Q: What does PET-OMat-S (machine-learned potential) give for Cr substituting for Mo in MoFe2Al [Fm-3m] (1 in 8) (remark: not the ground state)?
A: The substitution energy is 0.03 eV.

Task: estimate the r2SCAN+rVV10 result for orthorhombic Rb₂PtTe₂ [Immm].
Answer: effective mass of holes in the a direction 0.57 m_e, hole effective mass along [010] 1.8 m_e and hole effective mass along [001] 18 m_e

Task: estimate the r²SCAN result for cubic ScRuRhSi [F4̄3m].
Answer: Sc-3d N(E_F) per eV per Sc atom 0.036, Ru-4d N(E_F) per eV per Ru atom 0.14, Rh-4d N(E_F) per eV per Rh atom 0.096 and Si-3p N(E_F) per eV per Si atom 0.018

Task: estimate the GGA-PBEsol result for Ruddlesden-Popper Sr₂TiO₄ (biaxially strained by +1.5% in the (110) plane).
Answer: lowest zone-centre optic mode frequency (negative when imaginary) 98.97 cm-1, isotropic average of the lattice thermal conductivity tensor at 300 K 4.468 W m-1 K-1, phonon thermal conductivity κ_ph in the plane normal to c at 300 K 5.046 W m-1 K-1, κ_ph ∥ c at 300 K 3.312 W m-1 K-1 and directionally averaged lattice thermal conductivity at 300 K without isotope scattering 4.480 W m-1 K-1
Experimentally, Sr2TiO4 (I4/mmm) has a thermal conductivity of 2.9 W/(m K) (film, 200 nm, along c, 295 K, time-domain thermoreflectance).

Task: estimate the r²SCAN result for AuBO2 [R-3c].
Answer: calculated E_gap 2.24 eV

Task: estimate the r²SCAN result for orthorhombic La₃Ag [Imm2].
Answer: ratio of absorption cross-section to particle volume for a small sphere suspended in water at wavelengths of 400 to 700 nm 19 μm²/μm³ and ratio of absorption cross-section to particle volume for a small sphere suspended in water at wavelengths of 700 to 1350 nm 3.6 μm²/μm³

Task: estimate the r2SCAN+U result for the XPS O 1s signal of hexagonal MnInO₃ [P6₃/mmc].
Answer: core-electron binding energy (CEBE) measured from the VB top 529.24 eV

Task: estimate the r²SCAN result for rhombohedral Ca₃MoO₆ [R3̄] (at 300 kelvin).
Answer: median mean free path of heat carriers 49 nm, median speed of heat-carrying phonons 3.4 km/s and median phonon scattering time for heat-carrying modes 14 ps

Task: estimate the r²SCAN result for the (213) surface of Cd2Nb2O7 [I-42d].
Answer: surface energy per unit area 1.15 J m⁻²

Task: estimate the r²SCAN result for tetragonal Hf₂WSi₂ [P4/mbm].
Answer: ε′(633 nm) 3.6 and imaginary permittivity ε″ at 633 nm 20

Q: What does r2SCAN+U give for YCr2O6 [P-31m]?
A: The interband contribution to ε_2 at 3 eV is 1.5 and the interband contribution to ε_2 at 5 eV is 5.8.

Q: What does Boltzmann equation in PET-MAD, on a structure that the potential relaxed and DFT didn't give for tetragonal PbSnSe₄ [P4₁22] (temperature: 300)?
A: The direction-averaged lattice thermal conductivity at 300 K from the phonon BTE with a machine-learning interatomic potential is 1.60 W m-1 K-1, the phonon thermal conductivity in the direction of highest conductivity at 300 K from Boltzmann transport calculations with an ML potential is 1.74 W m-1 K-1, the lattice contribution to the thermal conductivity at 300 K, minimized over direction (Boltzmann equation, ML interatomic potential) is 1.53 W m-1 K-1, the lattice thermal conductivity anisotropy ratio κ_max/κ_min at 300 K (BTE, machine-learned potential) is 1.14, the isotropic average of κ_l at 300 K in the absence of isotopic disorder (MLFF-based Boltzmann transport calculation) is 1.61 W m-1 K-1 and the MLIP-BTE average phonon linewidth normalized by frequency at 300 K is 2.50 %.

Q: What does BEEF-vdW give for rhombohedral Cd₃Sb₂S₄Te₂ [R3̄m]?
A: The volume is 26.0 Å³/atom.

Q: What does r²SCAN give for orthorhombic La₅IrAu₂ [Pbam]?
A: The La-5d N(E_F) per eV per La atom is 1.15, the La-4f N(E_F) per eV per La atom is 0.13, the Ir-5d N(E_F) per eV per Ir atom is 0.17 and the Au-5d N(E_F) per eV per Au atom is 0.061.

Task: estimate the HSE result for a ZnSiAs₂(100)/Si₃Ge(110) [diamond structure (100)] stack, coincidence cell 3 (remark: not checked against measurements).
Answer: VBM of the film relative to the substrate 0.05 eV and CBM of the film relative to the substrate 0.91 eV

Task: estimate the r2SCAN with HSE06 band edges result for Mg_Ga in orthorhombic ordered Ga₀.₂₅Al₀.₇₅N [Pmn2₁] (remark: further charges may be stable).
Answer: emission linewidth at 300 K for electron capture by the 0 charge state 0.53 eV